Calculated properties

At the r2SCAN level, Sc10Ge3Te3 [P-62m] shows a modulus of elasticity in shear of 50 GPa and an E-modulus of 125 GPa.
According to r2SCAN, In8Y7GeTe16 [R-3m] has a magnetization M of 0.0 Bohr magnetons per atom.
At the r2SCAN level, PtAu2Al6 [Immm] shows a daylight transmittance of a 10 nm film of 70 %, a bandwidth of hyperbolic dispersion of 0.00 eV and an avg. Im ε_inter for λ from 800 to 2500 nm of 17.
At the r2SCAN level, the (001) Mo6SrSe4S4 surface [P1] (outermost layer a half-occupied layer of Sr, subsurface Se and MoS) shows a WF of 4.0 eV.
According to LDA, USb [Fm-3m] has a magnetization M of 1.2 Bohr magnetons per atom.
According to r2SCAN, NiLuC2 [Amm2] (remark: metallic, and in good metals electrons carry most of the heat) has a B/G of 1.63, a speed of sound (longitudinal) of 5.88 km s⁻¹, a transverse wave speed c_T of 3.42 km s⁻¹, an average sound velocity of 3.79 km s⁻¹, a Debye characteristic temperature of 501 K and a minimum lattice thermal conductivity of 1.4 W/mK. Experiment gives NiLuC2 (monoclinic CDW superstructure, Cm) a Debye temperature of 500 K (single crystal, calorimetric, low temperature specific heat).
At the PBEsol level, the (11-20) Cu3PtCo3 surface [R3m] (6.4 Å film) shows a WF of 4.8 eV.
At the r2SCAN level, Zn4Pt2Ni [R-3m] shows an electronic density of states N(E_F) with SO coupling of 0.37 per eV per atom and a cohesive energy per atom with spin-orbit coupling (SOC) of 3.37 eV per atom.